r2SCAN, harmonic gives NaSr5Zn6O12 (P21) an edge wavenumber ratio ν_high/ν_low for the first gap in the r2SCAN lattice vibration spectrum (1 in the absence of a gap) of 1.02, a r2SCAN zero-point vibrational energy of 48.8 meV/atom and a phonon entropy at 298 K calculated with r2SCAN of 607 J/(mol K).

r2SCAN, harmonic gives Al5 Ga6 Mg1 Nb3 O24 (Cm, No. 8) an edge wavenumber ratio ν_high/ν_low for the first gap in the r2SCAN lattice vibration spectrum (1 in the absence of a gap) of 1, a r2SCAN zero-point vibrational energy of 78.5 meV/atom and a phonon entropy at 298 K calculated with r2SCAN of 593 J/(mol K).

r2SCAN, harmonic predicts that the strontium aluminum germanide Sr2AlGe3 (P3m1, No. 156) has an edge wavenumber ratio ν_high/ν_low for the first gap in the r2SCAN lattice vibration spectrum (1 in the absence of a gap) of 1.09, a r2SCAN zero-point vibrational energy of 27.7 meV/atom and a phonon entropy at 298 K calculated with r2SCAN of 225.6 J/(mol K).

r2SCAN, harmonic gives La2 O9 Si3 (P63/m, No. 176) an edge wavenumber ratio ν_high/ν_low for the first gap in the r2SCAN lattice vibration spectrum (1 in the absence of a gap) of 1.03, a r2SCAN zero-point vibrational energy of 84.7 meV/atom and a phonon entropy at 298 K calculated with r2SCAN of 253 J/(mol K).

r2SCAN, harmonic gives magnesium aluminum oxide spinel (MgAl2O4) (Fd-3m, No. 227) an edge wavenumber ratio ν_high/ν_low for the first gap in the r2SCAN lattice vibration spectrum (1 in the absence of a gap) of 1, a r2SCAN zero-point vibrational energy of 88.1 meV/atom and a phonon entropy at 298 K calculated with r2SCAN of 79.1 J/(mol K). In the lab, MgAl2O4 (Fd-3m) shows a standard entropy of 80.57 J/(mol K) (spinel, powder, 298 K, low-temperature calorimetry).

r2SCAN, harmonic predicts that tetragonal ZrOS (P4/nmm) has an edge wavenumber ratio ν_high/ν_low for the first gap in the r2SCAN lattice vibration spectrum (1 in the absence of a gap) of 1, a r2SCAN zero-point vibrational energy of 58.5 meV/atom and a phonon entropy at 298 K calculated with r2SCAN of 59.4 J/(mol K).

r2SCAN, harmonic gives Ag1 N1 Te1 Th1 (P4/nmm, No. 129) an edge wavenumber ratio ν_high/ν_low for the first gap in the r2SCAN lattice vibration spectrum (1 in the absence of a gap) of 1.72, a r2SCAN zero-point vibrational energy of 34.2 meV/atom and a phonon entropy at 298 K calculated with r2SCAN of 150.8 J/(mol K).

r2SCAN, harmonic predicts that Al1 B3 C3 (R-3c, No. 167) has an edge wavenumber ratio ν_high/ν_low for the first gap in the r2SCAN lattice vibration spectrum (1 in the absence of a gap) of 1.01, a r2SCAN zero-point vibrational energy of 129.9 meV/atom and a phonon entropy at 298 K calculated with r2SCAN of 59.5 J/(mol K).

r2SCAN, harmonic predicts that B2 C2 Lu1 (Pbam, No. 55) has an edge wavenumber ratio ν_high/ν_low for the first gap in the r2SCAN lattice vibration spectrum (1 in the absence of a gap) of 1.53, a r2SCAN zero-point vibrational energy of 111.6 meV/atom and a phonon entropy at 298 K calculated with r2SCAN of 62.5 J/(mol K).

r2SCAN, harmonic gives Li21Pd16H21 (Pmmm) an edge wavenumber ratio ν_high/ν_low for the first gap in the r2SCAN lattice vibration spectrum (1 in the absence of a gap) of 1.21, a r2SCAN zero-point vibrational energy of 92.8 meV/atom and a phonon entropy at 298 K calculated with r2SCAN of 1073 J/(mol K).

r2SCAN, harmonic predicts that Y2MgGe2 (P4/mbm) has an edge wavenumber ratio ν_high/ν_low for the first gap in the r2SCAN lattice vibration spectrum (1 in the absence of a gap) of 1.05, a r2SCAN zero-point vibrational energy of 30.0 meV/atom and a phonon entropy at 298 K calculated with r2SCAN of 165.5 J/(mol K).

r2SCAN, harmonic predicts that YIr3B (Pm-3m) has an edge wavenumber ratio ν_high/ν_low for the first gap in the r2SCAN lattice vibration spectrum (1 in the absence of a gap) of 2.56, a r2SCAN zero-point vibrational energy of 42.8 meV/atom and a phonon entropy at 298 K calculated with r2SCAN of 160.5 J/(mol K).

r2SCAN, harmonic gives Ti2CSb (P63/mmc) an edge wavenumber ratio ν_high/ν_low for the first gap in the r2SCAN lattice vibration spectrum (1 in the absence of a gap) of 1.59, a r2SCAN zero-point vibrational energy of 53.5 meV/atom and a phonon entropy at 298 K calculated with r2SCAN of 94.0 J/(mol K).

r2SCAN, harmonic gives the yttrium zirconium nitride Y2ZrN3 (I4/mmm, No. 139) an edge wavenumber ratio ν_high/ν_low for the first gap in the r2SCAN lattice vibration spectrum (1 in the absence of a gap) of 1.06, a r2SCAN zero-point vibrational energy of 57.9 meV/atom and a phonon entropy at 298 K calculated with r2SCAN of 121.2 J/(mol K).

r2SCAN, harmonic predicts that Ca5Ni2Sb (I4/mcm) has an edge wavenumber ratio ν_high/ν_low for the first gap in the r2SCAN lattice vibration spectrum (1 in the absence of a gap) of 1, a r2SCAN zero-point vibrational energy of 24.7 meV/atom and a phonon entropy at 298 K calculated with r2SCAN of 308.8 J/(mol K).

r2SCAN, harmonic predicts that the cesium copper hafnium selenide CsCuHfSe3 (Cmcm, No. 63) has an edge wavenumber ratio ν_high/ν_low for the first gap in the r2SCAN lattice vibration spectrum (1 in the absence of a gap) of 1, a r2SCAN zero-point vibrational energy of 22.4 meV/atom and a phonon entropy at 298 K calculated with r2SCAN of 254.4 J/(mol K).